formula  symmetry  system  method  result  expt.
cubic ZnO2  -  -  QSGW  computed band-gap energy 6.13 eV  ZnO2 (Pa-3): band gap = 4.5 eV (nanostructure, optical measurement)
monoclinic Ni1 Sc2 Si2  C2/m  -  DFT (r2SCAN)  second-order elastic constant C46 11.6 GPa  -
orthorhombic Nd3 O7 Os1  Cmcm  -  DFT (r2SCAN)  nearest-neighbour bond length d(Os–O) 1.97 Å; nearest-neighbour bond length d(Nd–O) 2.29 Å  -
orthorhombic Mg1 S3 Zn2  Cmc21  -  HSE06 with spin-orbit coupling where it matters, over all directions  electron effective mass 0.24 m_0  -
tetragonal Co1 Cu1 Ti2  P4/mmm  -  PBEsol+SOC  near-Fermi-level density of states (DOS, window half-width ≈ 0.2 eV) 1.373 states/eV per atom; highest spin moment of any atom 0.698 μ_B; largest orbital moment magnitude on any atom 0.033 μ_B  -
hexagonal Ag1 Pb1 Tb1  P63mc  conduction-band electrons  hybrid DFT (HSE06)  thermoelectric power at room temperature and a carrier density of 1e+18 cm⁻³ -12 μV/K; thermoelectric power at room temperature and a carrier density of 1e+19 cm⁻³ -12 μV/K; thermoelectric power at room temperature and a carrier density of 1e+20 cm⁻³ -12 μV/K; thermoelectric power at room temperature and a carrier density of 1e+21 cm⁻³ -12 μV/K  -
tetragonal Pd1 Ta1  P4/nmm  at a temperature of 600 K  DFT (r2SCAN)  cubic anharmonic force as a percentage of the harmonic force at classical thermal displacements 17; four-phonon scattering as a percentage of all scattering of heat-carrying phonons 16; 100 × κ_C/(κ_P + κ_C) 2  -
double perovskite LiSm2IrO6  -  -  DFT (r2SCAN)  5d orbital population per Sm atom (occupied states) 1.2; DOS-weighted average of E − E_VBM over occupied Sm 5d states -4.03 eV; 5d orbital population per Ir atom (occupied states) 6.3; DOS-weighted average of E − E_VBM over occupied Ir 5d states -4.58 eV; 2p orbital population per O atom (occupied states) 4.9; DOS-weighted average of E − E_VBM over occupied O 2p states -3.50 eV  -